{"formula": "Zr6IrAu", "sg": "I4/mmm", "xc": "r2SCAN", "resistivity times mean free path along worst axis [×10⁻¹⁶ Ω m²]": 21.8}
{"formula": "Hg2NpBr4", "sg": "No. 2", "xc": "r2SCAN+U", "site moments (Np) [μB]": 3.79}
{"formula": "Ta3C2", "sg": "No. 164", "xc": "r2SCAN", "states at the Fermi level [per eV per atom]": 0.27}
{"formula": "Sc5Pd4Zn", "sg": "No. 123", "case": "(110) slab, 6.9 Å film", "xc": "r2SCAN", "surface energy [J/m2]": 1.3}
{"formula": "Li3SrOsN3", "sg": "No. 148", "case": "Mössbauer signal from 189Os nuclei", "xc": "r2SCAN", "isomer shift against a source of ¹⁸⁹Ir (Os) [mm/s]": -1.68}
{"formula": "Sr4ZrPb3O12", "sg": "No. 2", "case": "-0.8% biaxial strain in the (010) plane", "xc": "r2SCAN", "longest distance from Sr to its first shell of neighbours [Å]": 2.938, "strain normal to the (010) plane [%]": 0.687}
{"formula": "glassy W–N (79 at.% W and 21 at.% N)", "xc": "r2SCAN", "remark": "a learned potential made the glass", "density [g/cm³]": 17.041, "mean coordination": 10.899, "mean bond length [Å]": 2.752, "formation energy [eV/atom]": 0.193}
{"formula": "LiAgCl2", "sg": "No. 115", "xc": "PBEsol", "mean electron effective mass [m_e]": 0.40}
{"formula": "Gd4RhCd", "sg": "No. 216", "xc": "r2SCAN", "magnetisation [T]": 0.27, "spin polarisation at Fermi level [%]": 1}
{"formula": "CrPd5P", "sg": "No. 123", "xc": "r2SCAN", "log moment slope with log volume": 0.47, "hydrostatic bulk modulus [GPa]": 170}
{"formula": "K2Na2US4", "sg": "C2/m", "xc": "r2SCAN+rVV10", "energy above hull [meV/atom]": 56, "cohesive energy [eV/atom]": 4.03, "density [g/cm³]": 3.16, "formation energy with spin-orbit coupling [eV/atom]": -1.537}
{"formula": "BaSrRh2N2", "sg": "No. 115", "xc": "r2SCAN", "remark": "metallic, and in good metals electrons carry most of the heat", "bulk over shear modulus": 2.24, "longitudinal sound speed [km/s]": 5.03, "transverse sound speed [km/s]": 2.66, "mean sound speed [km/s]": 2.97, "Debye temperature [K]": 329, "minimum lattice thermal conductivity [W/(m K)]": 0.80}
{"formula": "scheelite-type calcium molybdate", "xc": "HSE06", "theoretical least direct gap [eV]": 5.07, "density [g/cm³]": 4.22, "energy above competing phases [meV/atom]": -148, "lab value": "band gap = 4.76 eV (single crystal, optical absorption edge), density = 4.34 g/cm³ (powellite, average specific gravity of natural samples)"}
{"formula": "Y3ScO6", "sg": "No. 146", "case": "+1.6% uniaxial strain along [0001]", "xc": "PBEsol", "remark": "doubtful", "hole mass (harmonic mean over directions) [m_e]": 2.519}
{"formula": "spinel mercury chromium selenide", "xc": "r2SCAN", "formation energy [eV/atom]": -0.7}
{"formula": "Ba2MgPd4Sb3", "sg": "P-4m2", "xc": "r2SCAN", "field gradient Vzz (Ba) [×10²¹ V/m²]": -2.36, "field gradient's asymmetry (Ba)": 0.65, "quadrupole coupling size (Ba) [MHz]": 13.5, "highest NQR line (Ba) [MHz]": 7.20, "field gradient Vzz (Mg) [×10²¹ V/m²]": 1.33, "field gradient's asymmetry (Mg)": 0.00}